First-principles data

compound  space group  system  method  average volume per atom [Å^3/atom]  experiment
SrHgSn  #186  -  r²SCAN  29.2  -
β-Sn  I41/amd  at 4 GPa  PBEsol  25.3  Sn (I41/amd) at ambient pressure: volume = 27.06 Å³/atom (298 K, diffraction)
Heusler Rh2CuSn  -  -  r²SCAN  14.6  volume = 14.51 Å³/atom (diffraction)
Y2PtTl  #123  -  r²SCAN  24.8  -
SnB2O3F2  #157  -  r2SCAN+rVV10  10.2  -
Y2Zn6Ge3  #189  -  r2SCAN+rVV10  17.6  -
Li2PdCu2  R-3m  -  PBEsol  12.7  -
FeO(OH)  #44  -  r²SCAN  11.3  FeO(OH) (Cmc21): volume = 9.31 Å³/atom (diffraction)
Rb2ZrAs2  #122  -  r2SCAN+rVV10  34.1  -
KPtSc2Te6  #166  -  rev-vdW-DF2  28.8  -
InBN2  #115  -1% biaxial strain in the (001) plane  PBEsol  9.8  -
Rb2FeF5  P4/mmm  -  r²SCAN  19.1  Rb2FeF5 (Pnma): volume = 16.48 Å³/atom (diffraction)
CaY3ScSi3  #188  -  r²SCAN  23.9  -
Ti2CuAg  #123  -  vdW-DF  16.4  -
layered hexagonal MgMoN2  -  -2% biaxial strain in the (0001) plane  PBEsol  9.2  unstrained MgMoN2 (P63/mmc): volume = 9.68 Å³/atom (298 K, diffraction)
Sr2BC2N2(CN)  #2  -  r²SCAN  16.5  -
TaPd2  #71  -  LDA  14.9  volume = 15.36 Å³/atom (diffraction)
Rb2KAu6  #123  -  r²SCAN  32.5  -
LiCo2Ge  Fm-3m  -  LDA  10.3  volume = 11.41 Å³/atom (diffraction)
La2PdIn8  #123  -  r²SCAN  25.5  -
NiCu2Al  #10  -  PET-OMAD-S (machine-learned potential)  11.7  -
Gd2Pt  Pnma  -  r²SCAN  25.7  volume = 25.52 Å³/atom (diffraction)
B3N2Sb  I-4m2  -  PBEsol  9.8  -
PdSO4  #15  -  r²SCAN  14.2  -